DFT results

- hexagonal Cu-Al compound Cu2Al [#180]: the learned potential PET-MAD, at its own relaxed structure and not DFT's volume V after geometry optimisation with a machine-learned force field 12.42 Å^3/atom, formation energy from a machine learning potential at its own optimized geometries -0.181 eV per atom, formation energy with respect to competing phases, with relaxations and energies from the same ML interatomic potential 45 meV/atom [measured: Cu2Al (γ): formation enthalpy -68.9 kJ/mol]
- orthorhombic strontium yttrium oxide (SrY2O4) [#63]: the learned potential PET-MAD, at its own relaxed structure and not DFT's volume V after geometry optimisation with a machine-learned force field 14.90 Å^3/atom, formation energy from a machine learning potential at its own optimized geometries -3.614 eV per atom, formation energy with respect to competing phases, with relaxations and energies from the same ML interatomic potential 30 meV/atom [measured: SrY2O4 (Pnma): volume 14.58 Å³/atom (diffraction)]
- InHfF7 [P-1]: the learned potential PET-MAD, at its own relaxed structure and not DFT's volume V after geometry optimisation with a machine-learned force field 13.49 Å^3/atom, formation energy from a machine learning potential at its own optimized geometries -3.507 eV per atom, formation energy with respect to competing phases, with relaxations and energies from the same ML interatomic potential 16 meV/atom
- orthorhombic yttrium tungsten nitride (Y2WN4) [#62]: the learned potential PET-MAD, at its own relaxed structure and not DFT's volume V after geometry optimisation with a machine-learned force field 15.42 Å^3/atom, formation energy from a machine learning potential at its own optimized geometries -1.518 eV per atom, formation energy with respect to competing phases, with relaxations and energies from the same ML interatomic potential -76 meV/atom
- orthorhombic calcium indium nitride (CaInN) [#63]: the learned potential PET-MAD, at its own relaxed structure and not DFT's volume V after geometry optimisation with a machine-learned force field 19.23 Å^3/atom, formation energy from a machine learning potential at its own optimized geometries -0.610 eV per atom, formation energy with respect to competing phases, with relaxations and energies from the same ML interatomic potential 131 meV/atom
- triclinic Ba2NiGe2P5 [#2]: the learned potential PET-OMATPES, at its own relaxed structure and not DFT's volume V after geometry optimisation with a machine-learned force field 23.30 Å^3/atom, formation energy from a machine learning potential at its own optimized geometries -0.564 eV per atom, formation energy with respect to competing phases, with relaxations and energies from the same ML interatomic potential 181 meV/atom